Ca₂TeSO₈ in No. 115
functional: DFT (r2SCAN)
m_e*: 1.91 m0

Zr2Pt2GaSb in I-42d, C on Sb's site, in the growth that favours it most
functional: r2SCAN with HSE06 band edges
formation energy at the VBM for charge state 0: 5.71 eV
formation energy at the VBM for charge state -1: 5.75 eV

CoMn2S4 in Fd-3m
functional: DFT (r2SCAN)
incompressibility: 75 GPa

indium gallium aluminum oxide (InGaAl₂O₆) in No. 148, +1% [0001] uniaxial strain
functional: HISS
theoretical direct band gap: 6.247 eV

Ca₀.₅Sr₀.₅MoO₄ in No. 88, randomly mixed alloy
functional: DFT (r2SCAN)
mixing energy: 6.1 meV per atom
solid-solution interaction parameter W: 0.146 eV per shared site
ρ_calc: 4.49 g/cm³
relative volume deviation from Vegard's law: 0.1 %

RbTlAgF6 in C2
functional: DFT (r2SCAN)
m*_DOS (electrons): 12 m0
CB effective density of states at room temperature: 1e+21 cm^-3
CB1–CB2 separation within the CBM spin channel: 1.54 eV
separation between E_c↑ and E_c↓: 1.58 eV
effective mass of a hole (m*_h): 19 m0
hole DOS mass m_dh: 11 m0

NaF (100) on top of CaBr₂ (010)
functional: r2SCAN+rVV10 with HSE06 band edges
valence band offset ΔE_v (positive if lower in CaBr₂): -3.10 eV
conduction band offset ΔE_c (positive if lower in CaBr₂): -0.149 eV

zirconium carbide (Zr₈C₅) in No. 166
functional: DFT (r2SCAN)
density of states at the Fermi level: 0.30 per eV per atom

lithium dysprosium bismuth sulfide (Li₃DyBi₂S₆) in No. 12
functional: DFT (r2SCAN)
m_e*: 0.52 m0

zirconium platinum phosphide (Zr₃Pt₄P₄) in No. 121
functional: DFT (r2SCAN)
θ_D from elastic constants: 262.9 K

Ni-Zn-Ga compound Ni₅ZnGa₂ in No. 65, (110)-oriented surface, without spin polarization
functional: DFT (r2SCAN)
specific surface energy: 1.97 J m⁻²

Mg-V-Co-Ga compound MgVCo₄Ga₂ in No. 123
functional: DFT (PBEsol)
density of states within about 0.2 eV of the Fermi energy: 0.819 states/eV per atom
spin polarization near the Fermi level: 40.89 %
largest atomic spin magnetic moment: 0.242 Bohr magnetons

GaN/In0.125Al0.875N on AlN(0001)
functional: HSE06 with spin–orbit coupling
remark: this method failed a lab check: barrier for holes
valence band offset ΔE_v (positive if lower in In₀.₁₂₅Al₀.₈₇₅N): 0.542 eV

L21 InMnCu₂
functional: DFT (r2SCAN)
cell volume per atom: 14.7 Å3/atom
measured: volume 14.80 Å³/atom (diffraction)

Sr-Ir-Ga compound SrIr₂Ga₂ in No. 129
functional: DFT (r2SCAN)
ε_1 at 633 nm: -2.2
optical dielectric constant (imaginary part, 633 nm): 24

Ba-Pt-Cu-In compound BaPtCuIn₅ in No. 44
functional: DFT (r2SCAN)
density of states at the Fermi level: 0.33 per eV per atom